Laboratory data

[experimental] Fe3O4 (inverse spinel, Fd-3m, 56 atoms per cell, X-ray diffraction): unit cell volume = 592 Å³
[experimental] Rb3Sb (P63/mmc, 8 atoms per cell, powder, X-ray diffraction): unit cell volume = 381.8 Å³